Calculated properties

Sn2SeTe in Pmmn was studied in DFT (PBEsol), where its volume equals 28.8 A^3/atom. Within r2SCAN+rVV10, Pt1 S7 Ta2 in No. 12 is found to have a N_5d(EF) of Pt in states/(eV·Pt atom) of 0.046, a N_5d(EF) of Ta in states/(eV·Ta atom) of 0.18 and a N_3p(EF) of S in states/(eV·S atom) of 0.052. Ba1 In1 Sn1 Sr1 in No. 38 was studied in r2SCAN meta-GGA, where its 400–700 nm absorption cross section per volume of a sphere in water in the small-particle limit equals 15 μm²/μm³ and its 700–1350 nm absorption cross section per volume of a sphere in water in the small-particle limit equals 5.2 μm²/μm³. Ba1 Cu4 Si2 Sr1 in No. 187 was studied in r2SCAN meta-GGA, where its bare intraband plasma frequency ħω_p equals 4.43 eV, its minimum unscreened ħω_p over polarizations equals 2.63 eV, its lowest plasmon frequency equals 11.54 eV, its plasmonic FOM (−Re ε/Im ε) at 633 nm equals 0.31, its αs (opaque sample) equals 45 % and its light transmittance τv of a 10 nm layer equals 43 %. Within r2SCAN meta-GGA, Au1 Fe1 Ni2 in No. 63 is found to have a theoretical density of 12.08 g/cc and an energy above the lowest-energy combination of other phases of 22 meV/atom. Within r2SCAN meta-GGA, Fe2CuGe in P4/mmm is found to have a volume of 12.3 A^3/atom. Ga1 Nb2 O8 Sc1 in No. 3 (superlattice, 1/1 stacking) was studied in DFT (PBEsol) (remark: doubtful), where its mh* (harmonic average over directions) equals 2.158 m_0. Within vdW-DF, Rh1 Ru7 in No. 225 (remark: doubtful: it includes the strain energy of another functional's geometry) is found to have a formation energy per atom of 0.13 eV atom⁻¹. Ag1 Ba2 Ga3 Zn4 in No. 115 was studied in r2SCAN meta-GGA, where its reflectivity at 450 nm equals 53 %, its reflectivity at 550 nm equals 59 %, its reflectivity at 633 nm equals 62 % and its reflectivity at 650 nm equals 62 %. Within HSE06 hybrid DFT, In2 Se2 Te1 in No. 12 is found to have a calculated bandgap in the monolayer limit of 1.10 eV. Sr3Ca2YTe6 in C2/m was studied in r2SCAN+rVV10, where its average Bader volume per Sr atom equals 20.3 Å3, its average Bader volume per Ca atom equals 14.8 Å3, its average Bader volume per Y atom equals 17.7 Å3 and its average Bader volume per Te atom equals 49.1 Å3. As1 O5 V2 in No. 12 was studied in r2SCAN meta-GGA, where its contribution of {001} to the surface area of the equilibrium crystal shape (ECS) equals 7.3 %. Fe1 Pt6 Ta2 in No. 12 was studied in r2SCAN meta-GGA, where its density of states at the Fermi level with spin-orbit coupling equals 0.44 per eV per atom and its cohesive energy per atom with spin-orbit coupling (SOC) equals 6.19 eV atom⁻¹. Within r2SCAN shifted to the HSE06 gap + SOC, H6 Ir1 K2 Li1 in No. 164 is found to have an E_onset (direct absorption, α = 1/μm) of 4.77 eV, a calculated absorption onset relative to the band gap of 0.43 eV, an E_onset (direct absorption, α = 10/μm) of 5.90 eV, a 589 nm absorption coefficient due to k-conserving transitions of 0.00 per μm and a photovoltaic efficiency limit of a 0.5 μm film from direct optical transitions of 0.0 %. Within HSE06 hybrid DFT, ZnGeN2 in I-42d is found to have a calculated smallest valence-to-conduction band separation at the same k-point of 3.00 eV. Experiment gives ZnGeN2 (Pna21) a band gap of 3.2 eV (powder, diffuse reflectance at room temperature). Within r2SCAN meta-GGA, In1 Ir2 Mg2 in No. 71 is found to have a 400–700 nm absorption cross section per volume of a sphere in water in the small-particle limit of 17 μm²/μm³ and a 700–1350 nm absorption cross section per volume of a sphere in water in the small-particle limit of 5.1 μm²/μm³.